Calculated properties

## strontium silver copper chloride (SrAg2CuCl6) (P1)
r2SCAN+rVV10 results
average volume per atom: 24.1 Å³ per atom

## Na2ZnSiS4 (Pc)
PBEsol results
average volume per atom: 22.0 Å³ per atom

## Ge3SbTe6 (P21/m)
r2SCAN+rVV10 results
average volume per atom: 29.5 Å³ per atom

## TlSn2Cl6 (C2/m)
r2SCAN+rVV10 results
average volume per atom: 30.9 Å³ per atom

## tetragonal PbTiO3
PBEsol results
average volume per atom: 12.6 Å³ per atom
measured: volume = 12.66 Å³/atom (90 K, diffraction)

## palladium telluride (Pd4Te) (Fdd2)
r2SCAN results
average volume per atom: 16.6 Å³ per atom

## stannite-type Cu2HgSnTe4, biaxially strained by +0.75% in the (001) plane
LDA results
average volume per atom: 28.6 Å³ per atom

## FeSi (Pm-3m)
r2SCAN results
average volume per atom: 10.2 Å³ per atom

## Pd2HfIn (Fm-3m)
LDA results
average volume per atom: 16.7 Å³ per atom

## La16YNi7Ir8O48 (P-1)
r2SCAN+U results
average volume per atom: 12.6 Å³ per atom

## filled skutterudite LaFe4Sb12
HSE06+D3 results
average volume per atom: 21.7 Å³ per atom

## MnFe2Pt (I4/mmm)
PBEsol results
remark: not the ground state
average volume per atom: 12.8 Å³ per atom

## Sr2TeBrCl (P3m1)
PET-OMat-S+D3(BJ) (machine-learned potential) results
average volume per atom: 33.3 Å³ per atom

## gold indium palladium antimonide (Au2In2PdSb) (R3m)
PET-OMat-S (machine-learned potential) results
average volume per atom: 23.6 Å³ per atom

## tetragonal SnO, -2% uniaxial deformation along [110]
r2SCAN+D3(BJ) results
average volume per atom: 17.0 Å³ per atom
measured: unstrained SnO (P4/nmm): volume = 17.48 Å³/atom (diffraction)

## rubidium lead uranium selenide (Rb2Pb2USe6) (C2/m)
r2SCAN+rVV10 results
average volume per atom: 34.1 Å³ per atom

## RaPuBr6 (R-3)
r2SCAN+rVV10 results
average volume per atom: 37.8 Å³ per atom

## AgGaCl3Br (P1)
PBEsol results
average volume per atom: 29.5 Å³ per atom

## Pb2BrClF2 (P4/nmm)
r2SCAN+rVV10 results
average volume per atom: 21.0 Å³ per atom

## strontium tin telluride (SrSnTe2) (P4/mmm)
r2SCAN+rVV10 results
average volume per atom: 34.6 Å³ per atom

## BaPuO2 (R-3m)
r2SCAN+U results
average volume per atom: 18.0 Å³ per atom

## Si7Se12S2 (I-4)
HSE06 results
average volume per atom: 44.4 Å³ per atom

## silver indium chloride (AgInCl5) (C2/c)
r2SCAN+rVV10 results
average volume per atom: 25.9 Å³ per atom

## Ti3IrPdIn3 intermetallic (P-6)
PBEsol results
average volume per atom: 17.5 Å³ per atom

## calcium titanium fluoride (CaTiF6) (Fm-3m)
HSE06 results
average volume per atom: 17.6 Å³ per atom
measured: CaTiF6 (R-3m): volume = 16.99 Å³/atom (diffraction)

## In3BP2Sb2 (Pm)
r2SCAN results
average volume per atom: 23.3 Å³ per atom

## BaAs2O6 (C2/c), -1.5% uniaxial deformation along [001]
HSE06 results
average volume per atom: 14.2 Å³ per atom

## SrSnGeO5 (C2/c)
r2SCAN results
average volume per atom: 13.6 Å³ per atom

## lithium barium cadmium arsenide (Li2Ba3Cd2As4) (P-3m1)
r2SCAN+rVV10 results
average volume per atom: 27.0 Å³ per atom

## ScNi15Al4 intermetallic (P4/mmm)
r2SCAN results
average volume per atom: 11.2 Å³ per atom

## CuZnGa2 intermetallic (Cmcm)
PBEsol results
average volume per atom: 15.1 Å³ per atom

## scandium iridium oxide (Sc3IrO6) (R-3), biaxially strained by +0.5% in the (0001) plane
r2SCAN results
average volume per atom: 11.9 Å³ per atom